Calculated properties

Ag2TiF6 [P42/mnm, #136] by r2SCAN (remark: has imaginary modes; without LO-TO splitting) => top zone-centre optical mode 626 cm⁻¹
alpha-CO, at 0.5 gigapascals by rVV10 (remark: without LO-TO splitting) => top zone-centre optical mode 2108 cm⁻¹; vs experiment: CO (P213) at ambient pressure: highest zone-centre phonon 2139 cm⁻¹ (Raman scattering)
In3Ga2As2Bi3 [R3m, #160] by r2SCAN (remark: without LO-TO splitting) => top zone-centre optical mode 231 cm⁻¹
TiW7 [Im-3m, #229] by r2SCAN (remark: without LO-TO splitting) => top zone-centre optical mode 316 cm⁻¹
3R-AgInO2, uniaxial [1-100] strain of +2.4% by HSEsol (remark: without LO-TO splitting) => top zone-centre optical mode 633 cm⁻¹; vs experiment: unstrained AgInO2 (3-layer polytype, R-3m): highest zone-centre phonon 614 cm⁻¹ (powder, Raman)
SrRhAs [P63/mmc, #194] by PBEsol (remark: without LO-TO splitting) => top zone-centre optical mode 243 cm⁻¹
Heusler Ni2CuSn by r2SCAN (remark: has imaginary modes; without LO-TO splitting) => top zone-centre optical mode 228 cm⁻¹
V4Se3S5 [Cm, #8] by rVV10 (remark: without LO-TO splitting) => top zone-centre optical mode 375 cm⁻¹
LuBiO4 [C2/c, #15], cell parameters taken from ScBiO4 by HSE06 (remark: without LO-TO splitting) => top zone-centre optical mode 715 cm⁻¹
Y3Ga2InN6 [C2/m, #12] by PET-MAD-S 1.6 (machine-learned potential) (remark: without LO-TO splitting) => top zone-centre optical mode 670 cm⁻¹
NaCdI3 [R-3, #148] by PBEsol (remark: without LO-TO splitting) => top zone-centre optical mode 140 cm⁻¹
TiAs2O6Cl2 [P-3, #147] by HSE06+D3(BJ) (remark: without LO-TO splitting) => top zone-centre optical mode 982 cm⁻¹
Ca3AlN3 [P4/mmm, #123], uniaxial [001] strain of +2% by r2SCAN (remark: without LO-TO splitting) => top zone-centre optical mode 970 cm⁻¹
A15 Cr3Si, -3% biaxial (111) strain at constant perpendicular cell length by PET-OMAD-S (machine-learned potential) (remark: without LO-TO splitting) => top zone-centre optical mode 512 cm⁻¹
Cd6Zn2SSe7 [P3m1] by MACE-MPA-0 (machine-learned potential) (remark: without LO-TO splitting) => top zone-centre optical mode 260 cm⁻¹
Ir4Bi4TeSe3 [R3, #146] by HISS (remark: without LO-TO splitting) => top zone-centre optical mode 228 cm⁻¹